Calculations on V_{N} in Al17O21N3 in P1 (Wyckoff position 1a (0.86, 0.09, 0.84)) with r2SCAN with HSE06 band edges (remark: further charges may be stable) yield a number of unpaired spins in charge state +3 of 0.00, a number of unpaired spins in charge state +2 of 1, a number of unpaired spins in charge state +1 of 0.00, a number of unpaired spins in charge state 0 of 1 and a number of unpaired spins in charge state -1 of 0.00.
With r2SCAN, we obtain for Fe6Pd12Cu in R-3 a principal EFG component V_zz at the Fe site of -1.28 ×10²¹ V/m², a η_Q(Fe) of 0.36, a principal EFG component V_zz at the Cu site of 0.34 ×10²¹ V/m², a η_Q(Cu) of 0.00, an abs(C_Q) for Cu of 1.82 MHz and a highest Cu NQR frequency of 0.909 MHz.
Calculations on Y3Cu2CmO8 in P4mm with HSE06 yield a theoretical minimum direct band gap of 2.55 eV.
With HSE06, we obtain for Li2GeBr4 in I4/mmm a mean atomic volume of 30.0 Å3/atom.
With HSE06, we obtain for olivine-type LiNiAsO4 a theoretical bandgap energy of 4.96 eV.
With r2SCAN, we obtain for Ba3Ga3Si in Imm2 a theoretical bandgap energy of 0.00 eV.
With r2SCAN, we obtain for NbVPd2 in P4/mmm a mean atomic volume of 15.2 Å3/atom.
With HSE06, we obtain for Cs2SrH2Cl2 in I4/mmm a theoretical minimum direct band gap of 4.74 eV and a theoretical fundamental gap including spin–orbit effects of 4.74 eV.
Calculations on C4H4O2N2 in P21/c with r2SCAN+rVV10 yield a mean atoms-in-molecules (AIM) charge on C of 0.44 e, a mean atoms-in-molecules (AIM) charge on H of 0.21 e, a mean atoms-in-molecules (AIM) charge on O of -0.61 e and a mean atoms-in-molecules (AIM) charge on N of -0.69 e.
With r2SCAN+rVV10, we obtain for AsO2 in P-1 (at 300 K) a heat-carrier mean free path (median) of 41 nm, a median speed of heat-carrying phonons of 2.4 km/s and a thermal-conductivity-weighted median phonon lifetime of 15 ps.
Calculations on SrPu2Se4 in Cmcm with r2SCAN+rVV10 yield a 6d-projected electron count per Pu site in the occupied bands of 2.0, a 5f-projected electron count per Pu site in the occupied bands of 5.3, a band center ε_5f − E_VBM of occupied Pu states of -0.61 eV, a 4p-projected electron count per Se site in the occupied bands of 4.7 and a band center ε_4p − E_VBM of occupied Se states of -2.42 eV.
With r2SCAN, against HSE06's band edges, we obtain for K_{La} in tetragonal LaVO4 in I41/amd a min(E_T − E_V, E_C − E_T) for the deepest defect level of 1.35 eV, a peak emission energy E_em of the defect of 2.63 eV and a classical capture barrier of 2.84 eV.
Calculations on NiGaCr4S8 in F-43m (at T = 300 K) with r2SCAN yield a phonon frequency below which 50% of the heat is carried of 64 cm-1 and a phonon frequency below which 90% of the heat is carried of 153 cm-1.
Calculations on the GaSe(0001) [P63/mmc]/tetragonal Bi2O2Se(101) heterojunction with r2SCAN+rVV10 with HSE06 band edges yield a valence-band edge of GaSe above that of Bi2O2Se of -0.610 eV.
With rVV10, we obtain for C4H9Cl2F3O3PTeSb in P21/c (remark: without LO-TO splitting) a highest-frequency Γ mode without LO–TO splitting of 3081 cm-1.
With HSEsol, we obtain for Ga_{Co}^0 in Y2Co2Ga in P4/mbm (calculated in a cell of 30 atoms) an average DOS within approximately ±0.4 eV of the Fermi level of 0.491 states/eV per atom, a near-E_F spin polarization of -11.50 %, a total spin magnetic moment of the cell of 10.8 μ_B and a largest local spin magnetic moment μ_spin of 1.713 μ_B.
With r2SCAN+rVV10, we obtain for TlCu(SO4)(OH) in P21/m a G of 15.0 GPa, a Young's modulus of elasticity of 40.6 GPa, a Poisson's ratio σ of 0.35, a density ρ of 5.61 g/cm³, an incompressibility K of 43.0 GPa and an elastic anisotropy index Aᵁ of 2.4.
Calculations on EuIrGe3 in I4mm with r2SCAN yield a density of states at the Fermi level with spin-orbit coupling of 0.58 per eV per atom.
With HSE06, we obtain for CuNbO3 in P21/c a theoretical minimum direct band gap of 1.99 eV and a theoretical fundamental gap including spin–orbit effects of 1.81 eV. When CuNbO3 (C2/m) is measured, the smallest direct gap is 2.09 eV (powder, diffuse reflectance). When CuNbO3 (C2/m) is measured, the band gap is 2.0 eV.
Calculations on Cs2(OH)Cl in P21/m with HSE06 yield a theoretical bandgap energy of 5.22 eV.
With r2SCAN, we obtain for La2TiPt4Ge3 in P-4m2 a Ti spin moment magnitude (with SOC) of 0.32 μ_B.
With r2SCAN with HSE06 band edges, we obtain for Ni on Zn's site in Dy2ZnS4 in Pnma (remark: 4f levels left out) an ε(+/0) − E_v of 0.58 eV, an E_c − ε(+/0) of 2.74 eV, an ε(0/-) − E_v of 2.06 eV, an E_c − ε(0/-) of 1.27 eV, an ε(-/2-) − E_v of 2.86 eV and an E_c − ε(-/2-) of 0.47 eV.
With AMSET without the carriers' screening of phonons (r2SCAN's bands fitted to HSE06's, with spin-orbit coupling), we obtain for ZnInPS in R3m a ratio of POP to total scattering rate for holes in the pristine crystal at T = 600 K of 93 %, a p-type power factor anisotropy at 600 K (AMSET, best-axis peak over worst-axis value at the same doping) of 19.9, a p-type PF_max (AMSET, best axis, 600 K) of 21.4 μW/(cm K²), a hole conductivity σ_p from AMSET (10¹⁹ holes/cm³, 600 K) of 33 S/cm and a μ_h (p = 10¹⁹ cm⁻³, 600 K, AMSET) of 20 cm²/(V s).
With the Bethe-Salpeter equation for an X-ray absorption spectrum (on r2SCAN's bands), we obtain for Sr3P4 in Fdd2 (remark: at one of P's 2 sites) a BSE-calculated cross-section σ at the first peak of the phosphorus K-edge NEXAFS spectrum of 0.29 Mb.
Calculations on LaAuAs in P3m1 with r2SCAN yield a ⟨V_Bader⟩(La) of 22.2 Å^3, a ⟨V_Bader⟩(Au) of 26.2 Å^3 and a ⟨V_Bader⟩(As) of 23.8 Å^3.
Calculations on CuPdP2O7 in C2/c with r2SCAN yield a largest phonon frequency in the Brillouin zone of 1236 cm-1, a zone-center wavenumber ν_LO of the highest longitudinal mode of 1232 cm-1, a phonon band center of 490 cm-1, a Θ_D from the first moment of the phonon DOS of 940 K, a widest phononic band gap of 133 cm-1 and a ZPE of 91.1 meV/atom.
Calculations on C15H12BrN3O in P21 with r2SCAN+rVV10 yield an abs(C_Q) for Br of 575 MHz and a highest Br NQR frequency of 287 MHz.
Calculations on LaFe2Ga8 in Pbam with r2SCAN (remark: metallic, and in good metals electrons carry most of the heat) yield a bulk-to-shear modulus ratio of 1.45, a speed of sound (longitudinal) of 4.80 km/s, a shear sound velocity of 2.88 km/s, a mean acoustic wave velocity of 3.18 km/s, a θ_Debye of 371 K and a κ_ph,min of 0.90 W/m·K.
Calculations on Zr3TiO8 in I-42m (under biaxial strain of -0.8% in the (001) plane) with PBEsol+DMFT yield a largest paramagnetic-state d-shell local moment at long times of 0.000 μ_B and a largest instantaneous d-shell magnetic moment of 1.187 μ_B.
Calculations on Tl3La2AcSe6 in C2/m with r2SCAN+rVV10 yield a theoretical bandgap energy of 1.92 eV.
Calculations on the (001) surface of MnPd3Pt2 in Cmmm (ending in MnPd2 over PdPt2) with r2SCAN yield a vacuum work function of 4.68 eV.
With r2SCAN, we obtain for La3Fe2Sn7 in Cmmm a first-neighbor distance r(Fe–Sn) of 2.54 Å and a first-neighbor distance r(La–Sn) of 3.32 Å.